r²SCAN predicts that Ni3B in Pnma has an average volume per atom of 9 Å3/atom. In experiments on Ni3B (Pnma), the volume is 9.48 Å³/atom (293 K, diffraction).
rVV10 gives tetragonal antiperovskite Li2HOCl an average volume per atom of 12 Å3/atom.
r2SCAN+rVV10 predicts that monoclinic KBeSbSe3 in P2_1/m has an average volume per atom of 28 Å3/atom.
EAM (force field) predicts that cubic TaNi5 in F-43m has an average volume per atom of 12 Å3/atom.
r2SCAN+rVV10 gives monoclinic SrMgSn2Cl8 in P2/m an average volume per atom of 28 Å3/atom.
PBEsol predicts that Nb5Se4 in I4/m (+3% biaxial strain in the (110) plane) has an average volume per atom of 19 Å3/atom.
PET-OMAD-S (machine-learned potential) predicts that BaZn2As2 in P-3m1 has an average volume per atom of 24 Å3/atom. As measured, BaZn2As2 (Pnma) has a volume of 23.19 Å³/atom (diffraction).
r2SCAN+rVV10 predicts that monoclinic SrTa2O6 in C2/m has an average volume per atom of 15 Å3/atom. When SrTa2O6 (Pnma) is measured, the volume is 13.12 Å³/atom (diffraction).
N12 predicts that triclinic CsVSSe2 in P-1 has an average volume per atom of 29 Å3/atom.
r²SCAN predicts that orthorhombic KAuCO3 in Ibca has an average volume per atom of 14 Å3/atom.
r2SCAN+rVV10 gives monoclinic CaYBiSe4 in P2/m an average volume per atom of 28 Å3/atom.
PET-OMat-S (machine-learned potential) predicts that orthorhombic Lu2S2Te in Immm has an average volume per atom of 28 Å3/atom.
r²SCAN predicts that InGa2AlO6 in P-1 has an average volume per atom of 11 Å3/atom.
r²SCAN gives Mg3Ag12Ga in P4/mmm an average volume per atom of 17 Å3/atom.
BEEF-vdW gives trigonal TiPtS2Se2 in P-3m1 (-0.75% (11-20) biaxial strain) an average volume per atom of 23 Å3/atom.
PBEsol gives cubic YMnCo4 in F-43m an average volume per atom of 13 Å3/atom.
MS2 predicts that Rb2CuVS4 in Fddd has an average volume per atom of 27 Å3/atom. In experiments on Rb2CuVS4 (Fddd), the volume is 26.55 Å³/atom (293 K, diffraction).
r²SCAN gives monoclinic CsTlSnO3 in C2/c an average volume per atom of 22 Å3/atom.
r2SCAN+rVV10 gives monoclinic LaYSiS5 in C2/c an average volume per atom of 24 Å3/atom.
r2SCAN+rVV10 predicts that orthorhombic RbPSeS2 in Immm has an average volume per atom of 28 Å3/atom.
r²SCAN predicts that orthorhombic NaTaWS4 in Pmmn has an average volume per atom of 20 Å3/atom.
rev-vdW-DF2 gives orthorhombic Pb3GeSn2S2Se4 in Amm2 an average volume per atom of 27 Å3/atom.
PET-MAD-S 1.6 (machine-learned potential) predicts that orthorhombic IrIn4 in Fmmm has an average volume per atom of 24 Å3/atom.
HSE06 predicts that monoclinic Y3CoTe in P2_1/m has an average volume per atom of 26 Å3/atom.
PBEsol gives hexagonal MoTc6Ni in P-6m2 an average volume per atom of 14 Å3/atom.
PBEsol predicts that tetragonal CuBiOTe in P4/nmm (-0.75% strain applied along the [100] axis) has an average volume per atom of 19 Å3/atom.
r²SCAN gives UO3 in I41/amd an average volume per atom of 15 Å3/atom. In the lab, UO3 (Pm-3m) shows a volume of 18.06 Å³/atom (diffraction).
r2SCAN+U+rVV10 predicts that triclinic RbCu2HfCl8 in P-1 has an average volume per atom of 26 Å3/atom.
r2SCAN+rVV10 predicts that monoclinic LaPuNBr3 in C2/m has an average volume per atom of 28 Å3/atom.
r²SCAN gives tetragonal La2TiPd3Sn4 in P-4m2 an average volume per atom of 23 Å3/atom.
r2SCANh+SOC gives rhombohedral ordered HgSe0.8Te0.2 in R3m an average volume per atom of 30 Å3/atom.
LDA predicts that Ni2Ge in P63/mmc (-1% biaxial strain in the (0001) plane) has an average volume per atom of 11 Å3/atom.